Simulation summary

LDA run on HfSiC2 (P3m1), +2% uniaxial strain along [1-100] finished: cell volume per atom = 12.8 Å^3/atom
r2SCAN+U+rVV10 run on CrTiF5 (C2/c) finished: calculated direct gap Eg^dir = 2.02 eV
PBEsol run on ZnPt (Pm-3m) (remark: doubtful) finished: Fermi velocity averaged over the Fermi surface = 6.224 10⁵ m/s
HSE06 run on Li14Si3O13 (C2/c) finished: calculated band-gap energy = 6.52 eV
r²SCAN run on Ac2PtHg2Tl2In4 (P4/mmm) finished: net magnetic moment μ = 0.00 Bohr magnetons per atom
GW (G0W0@PBE) run on rock salt sodium bromide, at 4 GPa finished: calculated band-gap energy = 7.05 eV; vs expt.: NaBr (Fm-3m) at ambient pressure: band gap = 7.1 eV
r2SCAN+rVV10 run on K2Na3Mg2P2 (I4/mmm) finished: cell volume per atom = 29.9 Å^3/atom
revPBE run on WVC2 (P-3m1) finished: cell volume per atom = 10.2 Å^3/atom
r²SCAN run on Cs3AgGe4 (P-4m2) finished: calculated density = 4.33 g/cm³, E_hull (compound itself excluded from the hull) = 56 meV per atom, cohesive energy = 2.77 eV atom⁻¹
r²SCAN run on AlB2-type scandium diboride finished: near-Fermi-level density of states (DOS, window half-width ≈ 0.2 eV) = 0.281 states/eV per atom, Fermi velocity averaged over the Fermi surface = 6.307 10⁵ m/s, direction-averaged Drude plasma frequency = 5.580 eV, Drude ħω_p (ab-plane component) = 5.709 eV, Drude plasma energy ħω_p along the c axis = 5.311 eV, mean ρ0 × λ over crystal directions = 10.57 10⁻¹⁶ Ω m²
DD-r2SCANH with spin-orbit coupling run on RbLi2SbS4 (I-42m) finished: calculated band-gap energy = 4.24 eV
HSEsol run on KLiGeF6 (P-31c) finished: calculated direct gap Eg^dir = 9.05 eV, calculated density = 3.03 g/cm³, E_hull (compound itself excluded from the hull) = -8 meV per atom